DFT results

compound; symmetry; method; remark; result; observed
Li4BeN2; R-3m; r2SCAN; -; "E above hull 0.0 meV atom⁻¹; atomization energy per atom 3.51 eV atom⁻¹; density ρ 1.66 g/cm³"; -
Ca₂NiSbO₆; P-1, triclinic; r2SCAN+U; -; "E above hull 44 meV atom⁻¹; density ρ 5.20 g/cm³; formation energy with SOC -2.224 eV atom⁻¹"; -
Tl₂Co₃Cl₈; C2/m, monoclinic; r2SCAN+U+rVV10; -; "E above hull 47 meV atom⁻¹; density ρ 4.34 g/cm³; formation energy with SOC -1.029 eV atom⁻¹"; -
As₂S₃O₁₂; P2₁/c, monoclinic; r2SCAN+rVV10; -; "E above hull 0.0 meV atom⁻¹; atomization energy per atom 4.20 eV atom⁻¹; density ρ 3.14 g/cm³"; -
Ba₂ThMg₂Bi₄; C2/m, monoclinic; r2SCAN+rVV10; -; "E above hull 13 meV atom⁻¹; atomization energy per atom 3.63 eV atom⁻¹; density ρ 7.33 g/cm³; formation energy with SOC -0.877 eV atom⁻¹"; -
bobierrite (Mg₃(PO₄)₂·8H₂O); -; r2SCAN+rVV10; -; "E above hull 0.0 meV atom⁻¹; atomization energy per atom 4.31 eV atom⁻¹; density ρ 2.22 g/cm³"; density 2.17 g/cm³
TaSe₂I₂; C2/m, monoclinic; r2SCAN+rVV10; -; "E above hull 33 meV atom⁻¹; atomization energy per atom 3.92 eV atom⁻¹; density ρ 6.54 g/cm³; formation energy with SOC -0.574 eV atom⁻¹"; -
Rb₃Pr₃P₄S₁₆; P-1, triclinic; r2SCAN+rVV10; 4f levels left out; "E above hull 0.0 meV atom⁻¹; density ρ 3.16 g/cm³"; -
Sb₂OSe₂; Cmc2₁, orthorhombic; r2SCAN; -; "E above hull 125 meV atom⁻¹; atomization energy per atom 3.13 eV atom⁻¹; density ρ 5.79 g/cm³; formation energy with SOC -0.523 eV atom⁻¹"; -
C₁₃H₁₂Cl₂N₄OPb; P-1, triclinic; r2SCAN+rVV10; -; "E above hull 222 meV atom⁻¹; atomization energy per atom 4.90 eV atom⁻¹; density ρ 2.41 g/cm³; formation energy with SOC -0.165 eV atom⁻¹"; -
K₄CaNp₃O₁₂; Im-3m, cubic; r2SCAN+U; -; "E above hull 0.0 meV atom⁻¹; density ρ 5.87 g/cm³"; -
Ca₂TiVO₆; P2₁/c, monoclinic; r2SCAN+U; -; "E above hull 7 meV atom⁻¹; density ρ 4.16 g/cm³"; -
RbLaHg2Br8; P-1; r2SCAN+rVV10; -; "E above hull 86 meV atom⁻¹; atomization energy per atom 2.83 eV atom⁻¹; density ρ 4.93 g/cm³; formation energy with SOC -1.296 eV atom⁻¹"; -
K₃PuSi₂O₇; Cmcm, orthorhombic; r2SCAN+U; -; "E above hull 0.0 meV atom⁻¹; density ρ 4.16 g/cm³"; -
Na₃CeSm₂S₆; C2/m, monoclinic; r2SCAN; 4f levels left out; "E above hull 1 meV atom⁻¹; density ρ 4.03 g/cm³; M_tot (excl. Sm 4f) 1 μB per formula unit"; -
Eu₄OCl₆; P6₃mc, hexagonal; r2SCAN+rVV10; -; "E above hull 0.0 meV atom⁻¹; atomization energy per atom 4.77 eV atom⁻¹; density ρ 5.20 g/cm³"; -
ordered Rb₀.₅Na₀.₅VO₃; C2/c, monoclinic; r2SCAN; -; "E above hull 0.0 meV atom⁻¹; atomization energy per atom 5.35 eV atom⁻¹; density ρ 3.26 g/cm³"; -
La3RhO7; Cmcm; r2SCAN; -; "E above hull 23 meV atom⁻¹; atomization energy per atom 6.19 eV atom⁻¹; density ρ 6.64 g/cm³"; -
NaAc₂TaS₆; R-3, rhombohedral; r2SCAN+rVV10; -; "E above hull 47 meV atom⁻¹; atomization energy per atom 5.42 eV atom⁻¹; density ρ 5.94 g/cm³; formation energy with SOC -1.856 eV atom⁻¹"; -
ordered Cs₂K₀.₅Li₀.₅GaF₆; R-3m, rhombohedral; r2SCAN; -; "E above hull 0.0 meV atom⁻¹; atomization energy per atom 4.16 eV atom⁻¹; density ρ 4.47 g/cm³"; -
CH₇N₃O₄S; P2₁/c, monoclinic; r2SCAN+rVV10; -; "E above hull 40 meV atom⁻¹; atomization energy per atom 4.09 eV atom⁻¹; density ρ 1.88 g/cm³"; -
(H₃O)₂LiTiF₆; C2/m, monoclinic; r2SCAN+U+rVV10; -; "E above hull 40 meV atom⁻¹; density ρ 2.32 g/cm³"; -
InCmS₃; Pmc2₁, orthorhombic; r2SCAN; -; "E above hull 19 meV atom⁻¹; atomization energy per atom 4.51 eV atom⁻¹; density ρ 6.51 g/cm³; total magnetic moment 0.00 μB per formula unit; formation energy with SOC -1.489 eV atom⁻¹"; -
AgRhF4; Cmmm; r2SCAN; -; "E above hull 54 meV atom⁻¹; atomization energy per atom 3.53 eV atom⁻¹; density ρ 5.39 g/cm³"; -
Co2SiO4; Fd-3m; r2SCAN+U; -; "E above hull 25 meV atom⁻¹; density ρ 5.15 g/cm³"; density 5.173 g/cm³ (γ (spinel), 296 K, X-ray diffraction)
Ba₃Tm₂O₅F₂; I4/mmm, tetragonal; r2SCAN; 4f levels left out; "E above hull 2 meV atom⁻¹; density ρ 6.87 g/cm³"; -
TlEuCl₃; Cmcm, orthorhombic; r2SCAN+rVV10; -; "E above hull 44 meV atom⁻¹; atomization energy per atom 3.89 eV atom⁻¹; density ρ 5.19 g/cm³; formation energy with SOC -2.114 eV atom⁻¹"; -
C₁₆H₁₄CoN₈; P2₁/c, monoclinic; r2SCAN+rVV10; -; "E above hull 227 meV atom⁻¹; atomization energy per atom 5.07 eV atom⁻¹; density ρ 1.53 g/cm³"; -
AgIrF6; I-4m2; r2SCAN; -; "E above hull 56 meV atom⁻¹; atomization energy per atom 3.46 eV atom⁻¹; density ρ 5.73 g/cm³; formation energy with SOC -1.557 eV atom⁻¹"; -
caesium triiodide (CsI₃); Pnma, orthorhombic; r2SCAN+rVV10; -; "E above hull 0.0 meV atom⁻¹; atomization energy per atom 2.24 eV atom⁻¹; density ρ 4.59 g/cm³; formation energy with SOC -0.946 eV atom⁻¹"; density 4.47 g/cm³ (orthorhombic, 298 K), formation enthalpy -361.9 kJ/mol (298.15 K, National Bureau of Standards evaluation of measurements)
calcium triphosphide (CaP₃); C2/m, monoclinic; r2SCAN; -; "E above hull 16 meV atom⁻¹; atomization energy per atom 3.80 eV atom⁻¹; density ρ 2.71 g/cm³"; -
tellurium(IV) oxide (TeO₂); Pnma, orthorhombic; r2SCAN+rVV10; -; "E above hull 69 meV atom⁻¹; atomization energy per atom 3.79 eV atom⁻¹; density ρ 6.24 g/cm³; formation energy with SOC -1.033 eV atom⁻¹"; "TeO2 (P41212): cohesive energy 3.57 eV per atom (heats of formation), formation enthalpy -325.5 kJ/mol, or -1.125 eV/atom (298 K); TeO2 (paratellurite, P41212): density 5.99 g/cm³ (298 K)"